{"formula": "hexagonal Th2PtP2", "sg": "P63/mmc, hexagonal", "xc": "r2SCAN meta-GGA", "product of resistivity and electron mean free path along the least favourable axis [×10⁻¹⁶ Ω m²]": 64.3}
{"formula": "Fd-3m Ge(110) on I4/mmm Ba2SnO4(001), fit 2", "xc": "r2SCAN+rVV10", "W_sep [J m⁻²]": 0.589, "shortest nearest-neighbor distance across the interface [Å]": 1.94, "interface dipole Δ [eV]": 3.22}
{"formula": "tetragonal RuIn3", "sg": "P42/mnm, tetragonal", "case": "(001) face, outermost layer half a layer of In, subsurface In and, on the other side, outermost layer half a layer of In, subsurface RuIn", "xc": "r2SCAN meta-GGA", "mean surface excess energy per unit area [J m⁻²]": 1.32, "mean tensile surface stress averaged over in-plane directions [N/m]": 0.6}
{"formula": "Cu3TaTe4(100) (P-43m)/Sr2Ta2O7(010) (Cmcm) heterostructure", "xc": "r2SCAN+rVV10 with HSE06 band edges", "valence band lineup (Cu3TaTe4 measured from Sr2Ta2O7) [eV]": 2.58, "conduction band lineup (Cu3TaTe4 measured from Sr2Ta2O7) [eV]": -0.142}
{"formula": "orthorhombic Nb4RhC2", "sg": "Cmcm, orthorhombic", "xc": "r2SCAN meta-GGA", "Drude plasma energy ħΩ_p [eV]": 3.15, "r.m.s. Fermi speed [×10⁵ m/s]": 3.27, "ρ0 × λ [×10⁻¹⁶ Ω m²]": 17.5, "lowest Drude plasma frequency [eV]": 2.38, "max. plasma freq. [eV]": 3.97, "figure of merit ρλ along the optimal transport axis [×10⁻¹⁶ Ω m²]": 12.0}
{"formula": "trigonal ZnSiF6", "sg": "P-31c, trigonal", "xc": "HSE06 hybrid DFT", "calculated energy band gap [eV]": 8.45}
{"formula": "La2Pt4Al3Si", "sg": "P-4m2", "xc": "r2SCAN meta-GGA", "DOS near EF (about ±0.4 eV) [states/eV per atom]": 0.550}
{"formula": "trigonal InB3P2Sb2", "sg": "P3m1, trigonal", "xc": "HSE06 hybrid DFT", "frequency of the lowest Γ-point optical mode (negative values denote imaginary frequencies) [cm⁻¹]": 56.31}
{"formula": "monoclinic Sr4PdAu", "sg": "C2/c, monoclinic", "xc": "r2SCAN+rVV10", "DOS at the Fermi level (SOC included) [per eV per atom]": 0.71}
{"formula": "low-BaSi2O5", "xc": "r2SCAN meta-GGA", "average static dielectric constant": 7.6, "average polar phonon energy [meV]": 48, "average phonon energy [meV]": 59, "measured": "static permittivity 6.7 (polycrystal, 92% dense, Hakki-Coleman resonator)"}
{"formula": "tetragonal Zn2AuGaTe4", "sg": "I-42m, tetragonal", "xc": "r2SCAN+rVV10 and r2SCAN", "max. longitudinal piezo coefficient e [C m⁻²]": 0.04, "maximum longitudinal piezoelectric strain constant [pC/N]": 0.6, "largest shear piezoelectric modulus d [pC/N]": 2.3, "hydrostatic piezoelectric strain coefficient (magnitude) [pC/N]": 0.0, "maximum longitudinal piezoelectric voltage coefficient [mV m/N]": 4.9, "highest thickness coupling coefficient k_t² [%]": 0.0}
{"formula": "orthorhombic V6CrGe", "sg": "Amm2, orthorhombic", "xc": "r2SCAN meta-GGA", "avg. Bader charge (V) [e]": 0.30, "avg. Bader charge (Cr) [e]": -0.46, "avg. Bader charge (Ge) [e]": -1.32}
{"formula": "Chevrel-phase YMo6S8", "case": "Mo 3d photoelectron line, reference: molybdenum, in space group 229", "xc": "r2SCAN meta-GGA", "binding energy below the Fermi energy [eV]": 227.35, "core-level binding energy shift [eV]": -0.55, "initial-state component of the XPS chemical shift [eV]": -0.53, "core-level shift due to final-state effects [eV]": -0.02}
{"formula": "rhombohedral Pr6MoO12", "sg": "R-3, rhombohedral", "xc": "r2SCAN meta-GGA", "formation energy per atom [eV per atom]": -3.32}
{"formula": "2H-VS2", "xc": "r2SCAN+rVV10", "formation energy per atom [eV per atom]": -1.05}
{"formula": "rhombohedral LaTa2Fe9", "sg": "R-3m, rhombohedral", "xc": "r2SCAN meta-GGA", "elastic shear modulus [GPa]": 81.6, "Young's modulus (Y) [GPa]": 207, "Poisson's ratio": 0.27, "theoretical density [g/cm3]": 9.72, "incompressibility K [GPa]": 148, "elastic anisotropy (universal index)": 0.08}
{"formula": "AgAu14Bi", "sg": "P4/mmm", "xc": "r2SCAN meta-GGA", "DOS(EF) [per eV per atom]": 0.31}
{"formula": "tetragonal ordered Hf0.5Ti2.5Fe2", "sg": "P4/mmm, tetragonal", "xc": "r2SCAN meta-GGA", "average QTAIM atomic volume of Hf [Å^3]": 21.6, "average QTAIM atomic volume of Ti [Å^3]": 10.3, "average QTAIM atomic volume of Fe [Å^3]": 16.6}
{"formula": "M-fergusonite LuNbO4", "case": "uniaxial strain ∥ [100]: +2.4%", "xc": "r2SCAN meta-GGA", "V/N [Å³/atom]": 11.9}
{"formula": "η-carbide-type Ti4Ni2O", "xc": "r2SCAN meta-GGA", "real part of the dielectric function at 633 nm": 8.0, "optical dielectric constant (imaginary part, 633 nm)": 20}
{"formula": "Mg3InGaO6", "sg": "R3m", "xc": "r2SCAN meta-GGA", "in-plane (ab) electron effective mass [m0]": 0.32, "electron effective mass along the c axis [m0]": 0.36}
{"formula": "tetragonal Pt2Cu3Au", "sg": "P4/mmm, tetragonal", "xc": "r2SCAN meta-GGA", "remark": "metallic, and in good metals electrons carry most of the heat", "Pugh's ductility index (B/G)": 3.33, "longitudinal elastic wave velocity (vl) [km/s]": 4.17, "transverse wave speed cT [km/s]": 1.93, "Debye velocity [km/s]": 2.17, "characteristic Debye temperature Θ [K]": 270, "κ_min [W/(m·K)]": 0.78}
{"formula": "Pt2Si(112) (I4/mmm) contact on GaAs(110) (F-43m)", "xc": "r2SCAN+rVV10 with HSE06 band edges", "remark": "this method failed a lab check: a barrier's change between two metals on one substrate", "n-type SBH [eV]": 0.712, "p-type SBH [eV]": 0.593}
{"formula": "orthorhombic FeCo6Ga5", "sg": "Cmmm, orthorhombic", "xc": "r2SCAN meta-GGA", "avg. Bader charge (Fe) [e]": 0.40, "avg. Bader charge (Co) [e]": -0.31, "avg. Bader charge (Ga) [e]": 0.29}
{"formula": "Sb4Te4SeS", "sg": "P2/m", "xc": "rVV10", "arithmetic mean of the Voigt and Reuss shear moduli [GPa]": 20.51, "Young's modulus E in the Hill approximation [GPa]": 51.58, "ν (Hill average)": 0.257}
{"formula": "Ca2CoRh2Ir2B4", "sg": "Fmmm", "xc": "r2SCAN meta-GGA", "volume-normalized absorption cross section of a small nanosphere in water (400–700 nm) [μm²/μm³]": 15, "volume-normalized absorption cross section of a small nanosphere in water (700–1350 nm) [μm²/μm³]": 4.6}
{"formula": "orthorhombic BaAgScTe3", "sg": "Cmcm, orthorhombic", "xc": "r2SCAN+rVV10", "root mean square displacement (RMSD) of Sc along the crystallographic a axis at 298 K [Å]": 0.111, "r.m.s. amplitude of vibration of scandium parallel to the b axis at 298 K [Å]": 0.113, "rms vibrational amplitude of scandium in the c direction at 298 K [Å]": 0.114, "root mean square displacement (RMSD) of Te along the crystallographic a axis at 298 K [Å]": 0.107, "r.m.s. amplitude of vibration of tellurium parallel to the b axis at 298 K [Å]": 0.109, "rms vibrational amplitude of tellurium in the c direction at 298 K [Å]": 0.104}
{"formula": "tetragonal LiRhPb4", "sg": "I4/mcm, tetragonal", "xc": "r2SCAN+rVV10, from the optical spectrum", "intraband plasma frequency [eV]": 3.74}
{"formula": "orthorhombic CsAlSiO4", "sg": "Pna21, orthorhombic", "case": "hole transport", "xc": "HSE06 + spin-orbit coupling", "S (300 K, doping 1e+18 cm⁻³) [μV K⁻¹]": 726, "S (300 K, doping 1e+19 cm⁻³) [μV K⁻¹]": 528, "S (300 K, doping 1e+20 cm⁻³) [μV K⁻¹]": 334, "S (300 K, doping 1e+21 cm⁻³) [μV K⁻¹]": 158}
{"formula": "4H-SiC", "case": "vacancy-sulfur pair (V(C)–S(C))", "xc": "HSE06 hybrid DFT", "remark": "S_C–v_C(+4) may not be converged", "total magnetic moment in charge state +4 [μB]": 0}
{"formula": "Mn3Fe4", "sg": "R3m", "xc": "PBEsol+DMFT", "remark": "not the ground state", "largest local d moment surviving at long times in the paramagnet [μB]": 3.044, "largest instantaneous d-shell moment m_inst [μB]": 3.363}
{"formula": "a-C59Si23N18 (ρ = 2.581 g/cm³)", "xc": "r2SCAN+rVV10", "remark": "a learned potential made the glass; this method failed its lab check; its conductivities tend to be low", "vibrational thermal conductivity at 600 K in the Allen–Feldman model [W/(m·K)]": 1.77}